DFT results

Q: What does r²SCAN+U give for Sr6Ni5O15 (R32) (at 600 K)?
A: The 50% thermal conductivity accumulation frequency is 55 cm-1 and the 90% thermal conductivity accumulation frequency is 329 cm-1.

Task: estimate the DFT-r2SCAN result for K2SiO2(NH2)2 (#14).
Answer: computed smallest direct gap 4.67 eV

Q: What does DFT-r2SCAN give for BaP3 (C2/m)?
A: The minimum P–P interatomic distance is 2.18 Å and the d_NN(Ba–P) is 3.21 Å.

Task: estimate the r²SCAN+rVV10 result for a small hole polaron in C14H13N5O5 (#2).
Answer: polaron binding energy 0.55 eV, level energy relative to the VBM (E − E_VBM) 0.98 eV and distortion energy E_dist 0.43 eV

Task: estimate the DFT-r2SCAN result for H4PF (#215).
Answer: ε_∞ (isotropic average) 3.027, directionally averaged long-wavelength refractive index 1.740 and refractive index difference n_e − n_o 0.000

Q: What does r²SCAN+rVV10 give for Tl3InBr4 (I4/mmm)?
A: The average Tl Bader charge is 0.67 e, the average In Bader charge is 0.72 e and the average Br Bader charge is -0.68 e.

Task: estimate the a thermal average over PBEsol's bands (fitted to HSE06's, with spin-orbit coupling) result for Ga2SiTe (I-42d).
Answer: m*_cond (electrons, HSE06 bands) 0.319 m_0

Task: estimate the PET-OMat-S (machine-learned potential) result for Hf2NbGa (#63) (remark: without LO-TO splitting).
Answer: highest-frequency Γ mode without LO–TO splitting 186 cm-1

Task: estimate the DFT-r2SCAN result for Ta3Ru (#63).
Answer: formation energy from the elements -0.28 eV per atom

Q: What does DFT-r2SCAN give for La4Ti3O12 (#148) (at 12 GPa)?
A: The average volume per atom is 11.6 Å3/atom.
When La4Ti3O12 (R-3) at ambient pressure is measured, the volume is 12.33 Å³/atom (diffraction).

Q: What does r²SCAN+rVV10 give for C12H13CdNO6S2 (#4)?
A: The elastic modulus c11 is 42.3 GPa, the elastic modulus c12 is 7.2 GPa, the elastic modulus c13 is 9.0 GPa, the elastic modulus c22 is 28.6 GPa, the elastic modulus c23 is 10.8 GPa and the elastic modulus c33 is 17.3 GPa.

Q: What does r²SCAN+SOC give for Mg5ZnN4 (#59)?
A: The σ_aa/τ at zero doping and T = 900 K is 0.0018 ×10¹⁸ per Ω m s, the σ_bb/τ at zero doping and T = 900 K is 0.0016 ×10¹⁸ per Ω m s and the intrinsic c-axis conductivity per unit relaxation time (σ_c/τ) at T = 900 K is 0.0013 ×10¹⁸ per Ω m s.

Task: estimate the DFT-PBEsol result for a neutral Rh antisite on the B site in ScRh2CoB (#123) (30-atom cell).
Answer: average outward breathing displacement of the defect's nearest neighbours 0.063 Å and largest displacement magnitude among host-lattice atoms 2.205 Å

Task: estimate the DFT-r2SCAN result for K3VO(CO3)(O2)2 (#8) (remark: signs depend on the cell's orientation).
Answer: r51^el -0.96 pm/V, r11^el -1.54 pm/V, r31^el -1.16 pm/V, r13^el -0.97 pm/V, r42^el -0.50 pm/V and r23^el -0.49 pm/V

Task: estimate the DFT-r2SCAN result for NaEu(CO3)2 (#26) (remark: has imaginary modes).
Answer: softest phonon mode frequency (negative if unstable) -39 cm-1

Task: estimate the DFT-r2SCAN result for VSnSb (#70).
Answer: maximum ρλ over the transport axes 57.8 ×10⁻¹⁶ Ω m²